Simulation summary

RhIrGa2 (space group P4/mmm) / r²SCAN / volume 13.7 Å³/atom
As1 In3 S1 Se2 (space group Pmn2_1) / r2SCAN+rVV10 / volume 28.4 Å³/atom
Al1 Hf1 Mg1 (space group Pmmn) / r²SCAN / volume 20.1 Å³/atom
CdCl2 (cadmium chloride) (space group R-3m) / HSEsol / volume 26.7 Å³/atom; vs experiment: volume 24.94 Å³/atom (diffraction)